Calculated properties

formula	symmetry	method	volume [Å³/atom]	observed
ferroelectric LiNbO3	R3c	r2SCAN-L	10.5	volume 10.62 Å³/atom (293 K, diffraction)
Sc2HfO	P63/mmc	vdW-DF3-opt1	16.6	-